DFT results

We ran r2SCAN+rVV10 on MnIn2SeS3 (P1) and found that its mean electron effective mass is 0.29 m_e. We ran DFT-r2SCAN on Zr3Ti2Pt3 (P63/mcm) and found that its field gradient Vzz (Zr) is -3.98 ×10²¹ V/m², its field gradient's asymmetry (Zr) is 0.17, its quadrupole coupling size (Zr) is 16.9 MHz, its highest NQR line (Zr) is 5.05 MHz, its field gradient Vzz (Ti) is 2.07 ×10²¹ V/m² and its field gradient's asymmetry (Ti) is 0.00. When Ba5O(PO4)3 (P6_3/m) is calculated with DFT-r2SCAN, the formation energy is -3.03 eV/atom. When B2 CoGa is calculated with DFT (LDA), the volume is 11.1 Å³/atom. In experiments on it, the volume is 11.92 Å³/atom (diffraction). We ran DFT-r2SCAN on W2MoO7F2 (C2) and found that its density is 6.03 g/cm³, its energy above competing phases is -10 meV/atom, its cohesive energy is 5.99 eV/atom and its states at Fermi level is 0.26 per eV per atom. When ScAl6GaP8 (P3m1) is calculated with DFT-HSE06, the mean electron effective mass is 2.39 m_e. When the (001) surface of TiNb5Ir2 (P-4m2) (ending in Ti over Nb2Ir) is calculated with DFT-r2SCAN, the work function is 3.64 eV. When mobile electrons in Ba2SrMoO6 (C2/m) is calculated with r2SCAN+SOC, the highest power factor over relaxation time (300 K) is 13 ×10¹⁰ W/(m K² s), the highest power factor over relaxation time (600 K) is 33 ×10¹⁰ W/(m K² s) and the highest power factor over relaxation time (900 K) is 44 ×10¹⁰ W/(m K² s). We ran DFT-r2SCAN on the interface between Hf2Si and Si(001), with segregated S and found that its interface energy is 0.82 J/m². We ran DFT-r2SCAN on Mg2ZnAs2 (P3m1) and found that its largest Pockels coefficient is 1.34 pm/V, its largest n3r is 49.9 pm/V and its largest n3r over the permittivity along the field is 1.85 pm/V. When a magnesium monovacancy in MgZn2Se3 (Cc) (Δμ at the growth limit of lowest defect ΔHf) is calculated with r2SCAN with HSE06 band edges, the formation energy with Fermi level at valence band top (charge +2) is 1.15 eV, the formation energy with Fermi level at valence band top (charge -1) is 2.73 eV and the formation energy with Fermi level at valence band top (charge -2) is 4.13 eV. We ran DFT-r2SCAN on Ba3Pt4Zn4 (I-43m) and found that its interband ε2 (3 eV) is 13 and its interband ε2 (5 eV) is 4.1.